Compound; Symmetry; System; Theory; Result; expt.
IrSr; R-3m; -; r2SCAN+rVV10; "theoretical density 7.07 g/cm3; energy relative to competing phases 42 meV/atom; cohesion energy 5.03 eV/atom; D(EF) 0.73 per eV per atom"; -
IrCo2Ta; I-4m2; -; r2SCAN; cell volume per atom 13.3 Å³ per atom; -
ULi6O6; R-3m; +3% uniaxial strain parallel to [1-100]; MACE-MPA-0 (machine-learned potential); cell volume per atom 12.1 Å³ per atom; unstrained ULi6O6 (R-3m): volume = 11.35 Å³/atom (diffraction)
cubic NiAl(110) grown on hexagonal LaGa2(10-11); -; -; r2SCAN+rVV10; "interfacial work of separation 2.25 J/m2; shortest nearest-neighbor distance across the interface 2.42 Å; work function difference (film minus the substrate) 1.15 eV"; -
Cd3Se2S; Cmc21; -; r2SCAN+rVV10; largest principal value of the r2SCAN BTE lattice thermal conductivity tensor at 300 K 4.81 W/m-K; -
TlAsTeO6; P312; -; r2SCAN; "number of electrons in occupied 2p states per O atom 4.9; barycentre of the filled part of the O 2p band referenced to the valence band edge Ev -3.07 eV"; -
AlMo4GeC2; P-6m2; -; r2SCAN; "CIELAB lightness L* 78; redness (a*) 6; yellowness (b*) 8; colour coordinate C* (CIELAB) 10"; -
In2CdSiAs4; I-42m; -; r2SCAN; "dE_g/dT due to thermal expansion at 300 K -0.13 meV/K; band gap shift due to zero-point lattice expansion -26 meV; thermal expansion contribution to the band gap renormalization at 300 K (including zero-point expansion) -50 meV"; -
Ga2RhSi2; C2/m; -; r2SCAN; cell volume per atom 15.7 Å³ per atom; -
NaTlF4; P4/mmm; -; HSE06; "calculated min. direct gap 4.18 eV; bandgap calculated with spin–orbit coupling (SOC) 4.00 eV"; -
Al2CuZr; P4/mmm; -; r2SCAN; E_form -0.44 eV/atom; -
CdSiN2; I-42d; temp. 300 K; r2SCAN; "Λ_median of heat-carrying phonons 270 nm; median velocity of the phonons responsible for heat conduction 3.8 km s⁻¹; median τ of heat-carrying phonons 66 ps"; -